First-principles data

Compound; Symmetry; Case; Method; Mean atomic volume [A^3/atom]; measured
Mg2CoFeO4; Imma; -; r²SCAN+U; 10; -
calcium zinc antimonide CaZn₂Sb₂; P-3m1; -0.5% equibiaxial strain in (0001); optB86b-vdW; 25; unstrained CaZn2Sb2 (P-3m1): volume = 25.50 Å³/atom (diffraction)
Cd5(BO3)3Br; Cm; -; DFT-r2SCAN; 13; -
ZrCu₂Zn intermetallic; Fm-3m; -; DFT-r2SCAN; 15; volume = 14.75 Å³/atom (diffraction)
lutetium titanium oxide Lu₂TiO₅; P-1; -; DFT-r2SCAN; 12; -
tin zirconium selenide SnZrSe₄; I-4; -; DFT (LDA); 28; -
manganese ruthenium germanide Mn₂RuGe; P4/mmm; -; DFT-r2SCAN; 14; -
GeSiCSn; Pmm2; -; DFT-PBEsol; 18; -
NbON; Pmmn; -; r²SCAN+D4; 12; NbON (P21/c): volume = 10.65 Å³/atom (diffraction)
inverse spinel Mg₂SnO₄; Imma; -; DFT-r2SCAN; 12; -
yttrium palladium telluride YPdTe; F-43m; -; r²SCAN+rVV10; 24; -
GaBPSb; P3m1; at 6 GPa; DFT-PBEsol; 18; -
AlB2-type MgB₂; P6/mmm; -; DFT-r2SCAN; 10; volume = 9.68 Å³/atom (diffraction)
SnNb2Te4; P21/c; -; r²SCAN+rVV10; 28; -
Sr7ClF13; P3; -; DFT-r2SCAN; 16; -
hexagonal close-packed Ba; -; -; PET-MAD-S 1.6 (machine-learned potential); 65; Ba (Im-3m): volume = 63.44 Å³/atom (300 K, diffraction)
SrIr₂ intermetallic; Fd-3m; -3% equibiaxial strain in (001); DFT-PBEsol; 18; -
LiMg2Rh; P63/mmc; -; DFT-r2SCAN; 17; -
palladium boride PdB; Pnma; -; PET-OMAD-S (machine-learned potential); 10; -
zinc blende CdTe; -; uniaxially strained by +0.8% along [110]; PBEsol+D3; 33; unstrained CdTe (F-43m): volume = 34.01 Å³/atom (diffraction)
Mn₂VPN₄; P2₁; -; DFT-r2SCAN; 11; -
neodymium copper tin sulfide Nd₃CuSnS₇; P6₃; -; DFT-PBEsol; 22; -
Cd2BeSeTe2; I-4m2; -; DFT-PBEsol; 28; -
NbVC2; P-6m2; -; optB88-vdW; 12; -